Benchmark for T1-Mo5Si3

Thermal expansion at 300 K. Calculations give 6.7 10⁻⁶/K with a learned potential, quasi-harmonic to first order, on a structure that the potential relaxed and DFT didn't and 6.6 10⁻⁶/K with r2SCAN. In the lab it is 6.7 10⁻⁶/K.

Resistivity at 300 K. Calculations give 43.98 μΩ cm with r2SCAN. Measurements give 45.9 μΩ cm (tetragonal T1).

Melting point. Calculations give 2445 K with PET-MAD corrected by r²SCAN, by thermodynamic integration. In the lab it is 2453 K, 2190 °C, or 2463 K (D8m, W5Si3 type) and 2150 °C, or 2423 K.

Bulk modulus. Calculations give 261 GPa with r²SCAN+rVV10, 245 GPa with the RPA on the bulk modulus (on r²SCAN's orbitals), 249 GPa with PBEsol and 256 GPa with r2SCAN. In the lab it is 242 GPa (single crystal, average of single-crystal elastic constants).

Density. Calculations give 8.23 g/cm³ with r2SCAN, 8.28 g/cm³ with r²SCAN+rVV10, 8.326 g/cm³ with PBEsol and 8.12 g/cm³ with PBE. Measurements give 8.24 g/cm³ (tetragonal), 8.2 g/cm³ (D8m), 8.21 g/cm³ (tetragonal T1, from lattice constants, X-ray) and 8.19 g/cm³ (W5Si3 type).

Heat capacity at 300 K. Calculations give 177.6 J/(K mol Mo5Si3) with a learned potential, quasi-harmonic to first order, at constant pressure, without any electrons' part, on a structure that the potential relaxed and DFT didn't and 180.8 J/(K mol Mo5Si3) with r2SCAN. Experiment gives 43.095 cal/(mol K) (heat capacity, 298 K).

Poisson's ratio. Calculations give 0.28 with r2SCAN. Experiment gives 0.278 (single crystal, average of single-crystal elastic constants).

Young's modulus. Calculations give 334 GPa with PBEsol, 337 GPa with r2SCAN and 344 GPa with r²SCAN+rVV10. Experiment gives 323 GPa (single crystal, average of single-crystal elastic constants).

Lattice thermal conductivity at 300 K. Calculations give 15 W/(m K) with r2SCAN. Measurements give 21.8 W/(m K) (thermal conductivity, 293 K, 14.2% bound Si) and 21.771 W/(m K) (thermal conductivity, 293 K).

Debye temperature. Calculations give 547 K with r2SCAN. Experiment gives 619 K (tetragonal W5Si3 type, calorimetric, heat capacity) and 521 K.